With PET-OMat-S (machine-learned potential), we obtain for hexagonal titanium diboride (3 GPa) a volume of 8 Å³/atom. Experiment gives TiB2 (P6/mmm) at ambient pressure a volume of 8.59 Å³/atom (diffraction).
Calculations on CuMgGe in P4/nmm with PBE yield a shear modulus of 33 GPa and a Young's modulus of 87 GPa.
With r²SCAN+U, we obtain for VCa2O4 in Pnma a density of 3.19 g/cm³ and an energy above competing phases of 2 meV/atom.
With SevenNet-0 (machine-learned potential), we obtain for HfSiC2 in P3m1 a shear modulus (Hill average) of 69.45 GPa, a Young's modulus (Hill average) of 186.3 GPa, an elastic constant C11 of 315.7 GPa, an elastic constant C12 of 145.9 GPa, an elastic constant C13 of 141.9 GPa and an elastic constant C33 of 277.4 GPa.